DFT results

| Compound | Space group | System | Functional | Remark | Result | experiment |
|---|---|---|---|---|---|---|
| ZnIn₂Te₄ | I-4 | - | HSE06, with r2SCAN's spin-orbit correction | - | theoretical photodiode Eg 1.46 eV | - |
| NaGaP | C2/m | carriers: holes | HSE06 with spin-orbit coupling where it matters, at 300 K | - | density of states effective mass of holes calculated with the HSE06 hybrid functional 1.19 m0 | - |
| SrMg₂Ti₂O₇ | Imm2 | at a pressure of 8 GPa | DFT-PBEsol | - | wavenumber of the lowest-lying optical phonon at the Brillouin zone centre (negative if imaginary) -105.7 cm-1; mean electronic dielectric constant ε∞ 5.226; n_avg (long-wavelength limit, mean over directions) 2.286 | - |
| Cu₂HfSe₃ | C2/m | point defect Cuᵢ | hybrid DFT (HSE06) | - | ε(+/0) − Ev 1.21 eV; Ec − ε(+/0) 0.06 eV | - |
| TiTaSbO₆ | P-1 | - | DFT (r2SCAN) | - | ⟨q_Bader⟩(Ti) 2.37 e; ⟨q_Bader⟩(Ta) 3.03 e; ⟨q_Bader⟩(Sb) 2.04 e; ⟨q_Bader⟩(O) -1.24 e | - |
| Bi2Ta6O19 | P63/mcm | - | DFT (r2SCAN) | has imaginary modes; may be too low, without LO-TO splitting | maximum phonon frequency 926 cm-1 | - |
| Cr₂VTe₄ | C2/m | (0 0 1) surface, Cr termination above Te and, on the other side, Te termination above V | DFT (r2SCAN) | - | mean surface excess energy per unit area 0.72 J m-2; isotropic part of the mean tensile surface stress 0.6 N/m | - |
| SrPtAs | P6₃/mmc | - | DFT (r2SCAN) | - | u_rms of Sr along c at 298 K 0.096 Å; r.m.s. amplitude of thermal vibration of Sr transverse to the c-axis at T = 298 K 0.101 Å; u_rms of Pt along c at 298 K 0.103 Å; r.m.s. amplitude of thermal vibration of Pt transverse to the c-axis at T = 298 K 0.098 Å; u_rms of As along c at 298 K 0.143 Å; r.m.s. amplitude of thermal vibration of As transverse to the c-axis at T = 298 K 0.088 Å | - |
| ZnSnGePAs | P1 | under biaxial strain of +2% in the (001) plane, other dimensions fixed | DFT (r2SCAN) | - | E(ε) − E(0) 8.000 meV/atom; mean in-plane stress (negative in compression) 2.787 GPa | - |
| KAu₃Te₂ | P-3m1 | - | r2SCAN shifted to the HSE06 gap+SOC | - | theoretical excess of the optical onset over the energy gap 0.75 eV; photon energy hν at the 10 per micron onset of direct absorption 2.13 eV; 589 nm absorption coefficient due to k-conserving transitions 9.6 per μm; ideal PCE at 0.5 μm absorber thickness (direct transitions only) 13.1 % | - |
| ErMgSn | I4/mmm | - | DFT (r2SCAN) | - | imaginary part of the interband dielectric function at 3 eV 14; imaginary part of the interband dielectric function at 5 eV 8.0 | - |
| DyBi₂O₄Cl | P4/mmm | hole-type charge carriers | hybrid DFT (HSE06) | - | S at carrier concentration 1e+18 cm⁻³ and T = 300 K 563 μV/K; S at carrier concentration 1e+19 cm⁻³ and T = 300 K 366 μV/K; S at carrier concentration 1e+20 cm⁻³ and T = 300 K 180 μV/K; S at carrier concentration 1e+21 cm⁻³ and T = 300 K 65 μV/K | - |
| AlPS₄ | P-42c | point defect Mg_{Al} | r2SCAN+rVV10 with HSE06 band edges | - | full width at half maximum of the emission band at 300 K for electron capture at charge 0 0.47 eV | - |
| high-temperature BaSiO₃ | - | point defect Se_{O} (site 2 of 3), 1 in every 24 substituted | SCAN+rVV10 | doubtful: it includes the strain energy of another functional's geometry | substitution energy 4.0 eV | - |
| KAg₂SbS₄ | I-42m | - | HSE06+D3 | - | theoretical Eg 1.3 eV | - |
| Zr₅As₂Te₄ | R-3m | - | r2SCAN+rVV10 | - | colour parameter L* 75; CIELAB red-green coordinate a* 1; b* value 3; chroma in the CIE L*a*b* colour space 3 | - |
| La₄RuPt₂ | Pbam | - | DFT (r2SCAN) | - | DOS at the Fermi level (SOC included) 0.53 per eV per atom; SOC-corrected cohesive energy 5.35 eV/atom | - |
| MoTc₂C₂ | P6₃/mmc | - | hybrid DFT (HSE06) | - | theoretical Eg 0.0 eV | - |
| MnPtGeO₆ | P-31c | - | r2SCAN+U | - | centroid of the phonon DOS 418 cm-1; ΘD from the first moment of the phonon DOS 802 K; largest gap in the vibrational density of states (VDOS) 39 cm-1; zero-point energy (ZPE) 77.8 meV/atom; constant-volume specific heat capacity at 298 K 0.379 kJ/(kg K) | - |
| RuPt₆Ni | P4/mmm | - | SOGGA | - | volume 14 Å3/atom | - |
| B2 YAu | Pm-3m | - | DFT-PBEsol | - | lattice parameter a 3.548 Å; crystallographic density Dx 10.63 g cm⁻³; mean NN distance 3.073 Å; average distance d_avg from Au to the 8 nearest atoms 3.073 Å | a = 3.559 Å (diffraction) |
| CdSbP | C2 | C on P's site, in the growth that favours it most | r2SCAN+rVV10 with HSE06 band edges | - | formation energy (charge 0, Fermi level at VBM) 3.14 eV; formation energy (charge -1, Fermi level at VBM) 3.15 eV | - |
| Hg₂Zn₃SSe₄ | R3m | - | PET-OMat-S (machine-learned potential) | - | wavenumber of the lowest-lying optical phonon at the Brillouin zone centre (negative if imaginary) 21.90 cm-1; mean phonon thermal conductivity κph at a temperature of 300 K 1.799 W/mK; lattice thermal conductivity κ⊥ (normal to c) at 300 K 2.159 W/mK; c-axis κ_lat at 300 K 1.078 W/mK; average lattice thermal conductivity of the isotopically pure crystal at 300 K 1.827 W/mK | - |
| NiTaO4 | I41md | - | r2SCAN+U | - | effective density of states for holes at T = 300 K 4.6e+19 per cm³; energy separation to the next valence band of the same spin 0.17 eV; ΔE to VB top of opposite spin 0.05 eV | - |